First-principles data

r2SCAN+rVV10 predicts that CsSeCN [R3m, rhombohedral] has a magnetization M of 0.00 μ_B/atom. r²SCAN predicts that TiTa₂B₄ [Immm, orthorhombic] has a magnetization M of 0.00 μ_B/atom. PBE+D3(BJ) gives Sr4TeS3 [Pm-3m] a calculated band gap of 2.41 eV. PET-OMat-S (machine-learned potential) gives linzhiite (FeSi₂) (remark: without LO-TO splitting) a highest-frequency Γ mode without LO–TO splitting of 533 1/cm. r²SCAN gives KCuH₂ [C2/c, monoclinic] a calculated density of 2.75 g/cm3, an energy above the convex hull of competing phases of -31 meV per atom and an atomization energy per atom of 2.55 eV/atom. r²SCAN predicts that BaPdP [P6₃/mmc, hexagonal] has an E_form of -1.07 eV/atom. r2SCAN+rVV10 gives SrSn₂Se₄ [Ama2, orthorhombic] (temperature: 300) a largest principal value of the r2SCAN BTE lattice thermal conductivity tensor at 300 K of 0.48 W/m·K, a 300 K lattice thermal conductivity (LTC) in the lowest-κ direction from r2SCAN Boltzmann transport calculations of 0.37 W/m·K, a κL,max/κL,min at 300 K (r2SCAN, BTE) of 1.30, an average LTC at 300 K excluding isotope scattering, from r2SCAN Boltzmann transport calculations of 0.42 W/m·K, a mean relative phonon linewidth at 300 K (dispersion-corrected r2SCAN) of 6.3 % and a coherence fraction κC/(κP + κC) at 300 K in vdW-corrected r2SCAN of 41 %. Experiment gives TaC (Fm-3m) at ambient pressure a volume of 11.04 Å³/atom (diffraction). PBE predicts that rock-salt TaC (at 4 GPa) has a mean atomic volume of 11.1 Å³/atom. As measured, CdSe (F-43m) has a zone-centre TO phonon of 169 cm⁻¹ (zincblende, 300 K). PET-OMAD-S (machine-learned potential) gives zinc-blende CdSe [F-43m] (remark: without LO-TO splitting) a highest-frequency Γ mode without LO–TO splitting of 167 1/cm. HSE06 predicts that K₃ReNCl₅ [P1, triclinic] has a calculated minimum direct band gap of 2.22 eV. HSE (33% exact exchange) defect energies in mass action predicts that ZnTe with 11% ZnSe, doped with 10^20.35 cm⁻³ Li and 10^20.2 cm⁻³ Al, grown at 1000 °C with anion share 0.8 has a log₁₀ of the hole density in cm⁻³ of 18.71. r²SCAN predicts that CuFeO₂ [Pna2₁, orthorhombic] has a maximum altermagnetic spin splitting of 0.10 eV, an avg. altermagnetic splitting ΔE_avg of 0.016 eV and an energy by which the lowest altermagnetic ordering is favored over its best non-AM competitor of 282.3 meV per magnetic atom. r²SCAN predicts that PdPtSn2 [P-3m1] has a bulk modulus B of 129 GPa. HSE06 predicts that Ba2ThMn2Sb4 [C2/m] has a calculated band gap of 0.41 eV. Measurements on NCl3 (Pnma) find a density of 2.05 g/cm³ (single crystal, measured density). optB86b-vdW gives NCl₃ [P6₃, hexagonal] a calculated density of 2.16 g/cm3 and an energy above the convex hull of competing phases of 499 meV per atom. PBE+rVV10L gives Na4BiSb3Se8 [R-3m] (remark: doubtful: it includes the strain energy of another functional's geometry) an E_form of -0.66 eV/atom. r²SCAN gives TaSiS [P4/nmm, tetragonal] a magnetization M of 0.00 μ_B/atom. PBEsol predicts that CsPd₅BiS₂ [P4/mmm, tetragonal] has an E_form of -0.50 eV/atom. In experiments on CoO(OH) (R-3m), the density is 4.72 g/cm³. r²SCAN predicts that CoO(OH) [P2₁2₁2₁, orthorhombic] has a calculated density of 5.62 g/cm3, an energy above the convex hull of competing phases of 15 meV per atom and an atomization energy per atom of 4.42 eV/atom. DD-r2SCANH with spin-orbit coupling gives Li2HfWO6 [R3] a calculated band gap of 5.23 eV. When unstrained Hf (P63/mmc) is measured, the resistivity is 29.4 μΩ cm (273 K). PBEsol predicts that hcp Hf [P63/mmc] (+1.5% shear strain between [0001] and [11-20]) has an electron-phonon resistivity at 300 K of 30.4 uOhm cm. r²SCAN gives Hf2Re3Pt [P63/mmc] a calculated density of 18.00 g/cm3, an energy above the convex hull of competing phases of 103 meV per atom, an atomization energy per atom of 7.38 eV/atom and a N(EF) of 0.77 per eV per atom. r2SCAN+rVV10 predicts that AgTaNbS₄ [P3m1, trigonal] has a mean atomic volume of 18.7 Å³/atom. Experimentally, ZnSe (F-43m) has a thermal conductivity of 0.19 W/(cm K), or 19 W/(m K) (300 K, lattice part) and a thermal conductivity of 18 W/(m K) (polycrystal, CVD). PBEsol predicts that wurtzite ZnSe [P6₃mc, hexagonal] has a lowest optical-branch frequency at the BZ center (negative for an imaginary mode) of 53.27 1/cm, an average lattice thermal conductivity at 300 K of 16.17 W/m·K, a lattice contribution to the thermal conductivity normal to the c axis at 300 K of 15.84 W/m·K, a lattice thermal conductivity in the c direction at 300 K of 16.83 W/m·K and an isotropic average of the lattice thermal conductivity tensor at 300 K in the absence of isotopic disorder of 16.89 W/m·K.